Calculated properties

Within r²SCAN+rVV10, beta-SnS is found to have a bulk modulus of elasticity of 36 GPa. In the lab, SnS (alpha) shows a bulk modulus of 36.6 GPa.
Co6DyGe6 in P6/mmm was studied in r2SCAN, where its bulk modulus of elasticity equals 144 GPa.
Within r2SCAN, GaZnY in P6_3/mmc is found to have a bulk modulus of elasticity of 77 GPa.
Within r²SCAN+U, VO2 in Imm2 is found to have a bulk modulus of elasticity of 183 GPa. Experiment gives VO2 (monoclinic M1, P21/c) a bulk modulus of 194 GPa (single crystal, 300 K, single-crystal XRD equation of state).
Within r²SCAN+rVV10, CsLi2N3H6 in Cmcm is found to have a bulk modulus of elasticity of 23 GPa.